Calculated properties

Crystal & Symmetry & System & Method & Remark & Result & experimental value \\
\hline
amorphous Mo–Al (72 at.% Mo and 28 at.% Al) & - & - & DFT (r2SCAN) & a learned potential made the glass; some cells are partly ordered; this method failed its lab check & total thermal conductivity (100 K) 2.20 W/(m K); total thermal conductivity (150 K) 3.12 W/(m K); total thermal conductivity (200 K) 3.99 W/(m K); total thermal conductivity (250 K) 4.84 W/(m K); total thermal conductivity (400 K) 7.38 W/(m K); total thermal conductivity (500 K) 9.11 W/(m K) & - \\
O13 Sc6 Ti2 & #38 & - & DFT (LDA) & - & formation energy -3.74 eV/atom & - \\
Fe1 Mn2 Tc1 & #47 & (001) surface plane & DFT (r2SCAN) & - & surface energy 2.36 J/m2 & - \\
Rb3Li2ScF9 & P-3m1 & - & DFT (r2SCAN) & - & volume 14.1 Å³/atom & - \\
MgZnO2 & Pmc21 & - & DD-r2SCANH with spin-orbit coupling & - & excess of the least direct gap over the band gap by DD-r2SCANH 0.00 eV & - \\
CrSi & P213 & - & DFT (r2SCAN) & - & zero point swelling 0.69 % of volume; volume at 300 K 12.47 Å³/atom; density at 300 K 5.33 g/cm³; static bulk modulus 155 GPa; bulk modulus at 0 K 151 GPa; bulk modulus at 300 K 148 GPa & volume 12.33 Å³/atom (diffraction), density 5.43 g/cm³ (pycnometry) \\
F7 In3 Si1 & #8 & - & r2SCAN+rVV10 and r2SCAN & - & mean electronic permittivity 3.86 & - \\
Br4 Cs2 Ge1 I2 & #139 & - & r2SCAN+rVV10 & - & field gradient Vzz (Br) 42.0 ×10²¹ V/m²; field gradient's asymmetry (Br) 0.06; quadrupole coupling size (Br) 314 MHz; highest NQR line (Br) 157 MHz & - \\